Formula  Symmetry  Functional  Remark  K/G  Longitudinal sound velocity v<sub>L</sub> [km/s]  S-wave velocity V<sub>S</sub> [km/s]  Mean acoustic wave velocity [km/s]  θ<sub>Debye</sub> [K]  Amorphous limit of the lattice thermal conductivity [W m-1 K-1]  experiment
Zr3Te4  P63/m  r2SCAN+rVV10  metallic, and in good metals electrons carry most of the heat  1.62  3.85  2.24  2.48  238  0.48  -
Mn<sub>5</sub>MoV<sub>4</sub>  P4/mmm  r²SCAN  metallic, and in good metals electrons carry most of the heat  1.34  5.21  3.19  3.52  442  1.1  -
BaCo<sub>2</sub>V<sub>2</sub>O<sub>8</sub> (barium cobalt vanadate)  R-3  r2SCAN+U  -  1.81  5.21  2.94  3.27  416  1.1  -
magnesium metasilicate post-perovskite  Cmcm  r²SCAN  -  1.73  9.84  5.62  6.24  925  2.9  MgSiO3 (Pbca): mean speed of sound = 5.376 km/s (measured elastic constants); MgSiO3 (bridgmanite, Pnma): transverse speed of sound = 6.69 km/s; MgSiO3 (enstatite, Pbca): Debye temperature = 731 K (from elastic constants, from room-temperature mean sound velocity); MgSiO3 (perovskite, Pnma): longitudinal speed of sound = 10.94 km/s (298 K, isotropic average)
SnTeSe  C2/m  r2SCAN+rVV10  -  1.91  2.85  1.58  1.76  170  0.35  -
C2H6NI2  P-1  r2SCAN+rVV10  -  2.52  2.60  1.33  1.49  183  0.50  -
AuGe2  Pnnm  r²SCAN  metallic, and in good metals electrons carry most of the heat  3.48  3.50  1.59  1.80  198  0.51  -
ZrCoRuAl  F-43m  r²SCAN  -  1.53  6.25  3.69  4.09  499  1.3  -